1. Pt3 Sb2 Zn1 [Cmcm, #63]: HSE06 hybrid DFT volume 19.3 Å³/atom
2. BeSnAsP [Cc]: r2SCAN+SOC valence split off energy 0.21 eV, valence spin splitting 14 meV, valence spin splitting coefficient α 0.44 eV Å, conduction spin splitting 2 meV
3. C6 Ta4 Ti1 V1 [P$\bar{3}$m1, #164]: PET-OMAD-S (machine-learned potential) lowest optical phonon at the zone centre (negative if imaginary) 71.31 cm⁻¹
4. Cl1 O1 Pa1 S1 [R3m, #160]: r2SCAN+rVV10 exfoliation energy 16.0 meV/Å², exfoliation energy 50 meV/atom, layer step in vacuum level 0.09 eV
5. Cl16 I3 Li1 Rb4 Sn8 Te1 [P1, #1]: HSEsol electronic permittivity 3.98
6. BaMnCm$_{2}$S$_{5}$ [I4/mcm, #140]: HSE06 hybrid DFT calculated band gap 2.29 eV
7. B12 H12 Li2 [P2$_{1}$/c, #14]: r2SCAN meta-GGA field gradient Vzz (Li) -0.057 ×10²¹ V/m², field gradient's asymmetry (Li) 0.67, quadrupole coupling size (Li) 0.055 MHz, highest NQR line (Li) 0.030 MHz
8. alpha-vanadia, ε_[010] = +3%, uniaxial: HSE06 hybrid DFT (remark: doubtful: it relaxed to a cell whose proportions differ from the given one's by over 8%; without LO-TO splitting) highest zone-center phonon 1129 cm-1 [observed: unstrained V2O5 (layered V2O5 (PDF 41-1426), Pmmn): highest zone-centre phonon 996 cm⁻¹ (powder, operando Raman spectroscopy)]
9. Nb1 Pt4 Zn3 [I4/mmm, #139]: r2SCAN meta-GGA calculated band gap 0.00 eV
10. La2 N4 W1 [Fddd, #70], evaluated at temperature T = 600 K: r2SCAN meta-GGA lattice thermal conductivity within one 100 nm grain (a) 2.2 W/(m K), lattice thermal conductivity within one 100 nm grain (b) 2.5 W/(m K), lattice thermal conductivity within one 100 nm grain (c) 2.5 W/(m K)
11. Cu4 P8 Si1 [I4$_{1}$/a, #88], substitutional O impurity at the P site, at (0.09, 0.14, 0.37), Wyckoff 16f, defect E$_{form}$ minimized over allowed chemical potentials: r2SCAN with HSE06 band edges formation energy with Fermi level in mid gap 3.17 eV
12. Cr1 Sb5 U3 [P6$_{3}$/mcm, #193]: r2SCAN meta-GGA band centre from the Fermi level (filled shells, Sb 5s) -9.48 eV, electrons per atom (filled shells, Sb 5p) 3.4, band centre from the Fermi level (filled shells, Sb 5p) -2.81 eV